First-principles data

LaTiNiAs2 in I-4m2 / r2SCAN-L / volume per atom 19.6 Å³ per atom
InAlN2 in R3m, -1.5% biaxial strain in the (10-10) plane / r2SCAN meta-GGA / volume per atom 12.7 Å³ per atom
CuAl2O4 in P-42m / DFT (PBEsol) / volume per atom 11.7 Å³ per atom [lab value: CuAl2O4 (Fd-3m): volume = 9.40 Å³/atom (diffraction)]
Ti3Cu3Sb4 in R3m / r2SCAN+rVV10 / volume per atom 19.5 Å³ per atom
B19 WIr in Pmma, -2.25% biaxial strain in the (010) plane / HSE06 hybrid DFT / volume per atom 14.3 Å³ per atom [lab value: unstrained WIr (Pmma): volume = 14.78 Å³/atom (diffraction)]
CaY2Co2Si3O12 in I41/acd / r2SCAN+U / volume per atom 11.1 Å³ per atom
Zn2MoSiN4 in Pm / r2SCAN meta-GGA / volume per atom 10.3 Å³ per atom
LaPtIn3 in I4mm / MACE-MPA-0 (machine-learned potential) / volume per atom 25.2 Å³ per atom
CdP2O6N2H6 in P21 / r2SCAN+D4 / volume per atom 9.6 Å³ per atom
Ba2Mg3O5 in Immm / DFT (PBEsol) / volume per atom 14.1 Å³ per atom
chalcostibite-type CuSbSe2 / r2SCAN+rVV10 / volume per atom 23.5 Å³ per atom
Ba2CaSi6 in R-3 / DFT (PBEsol) / volume per atom 23.5 Å³ per atom
ordered Si0.5Sn0.5 in F-43m, biaxially strained by -0.75% in the (111) plane / GFN1-xTB (tight binding) / volume per atom 27.2 Å³ per atom
Ac2AuO2 in I4/mmm / r2SCAN meta-GGA / volume per atom 23.6 Å³ per atom
Al2GeO5 in Pnnm / HSE06 hybrid DFT / volume per atom 11.3 Å³ per atom
Ta2Ti2Cu3 in P3m1 / HSEsol / volume per atom 14.5 Å³ per atom
TaPt2S2Se4 in P3m1 / rVV10 / volume per atom 21.9 Å³ per atom
BaCO3 in R3m, +1% biaxial strain in the (0001) plane / HSE06 hybrid DFT / volume per atom 15.3 Å³ per atom [lab value: unstrained BaCO3 (Pnma): volume = 15.19 Å³/atom (diffraction)]
Mg2RhGa3 in C2/c / r2SCAN meta-GGA / volume per atom 16.7 Å³ per atom
In2V2O7 in C2/m / r2SCAN+U / volume per atom 13.3 Å³ per atom
La2RhIr3Ge4 in P-4m2 / r2SCAN meta-GGA / volume per atom 18.7 Å³ per atom
Ca2ZnAl6 in C2/m / r2SCAN+SOC / volume per atom 20.0 Å³ per atom
C24H24BN in I-42m / r2SCAN+rVV10 / volume per atom 9.7 Å³ per atom
FeRuIr2 in P4/mmm / r2SCAN meta-GGA / volume per atom 13.5 Å³ per atom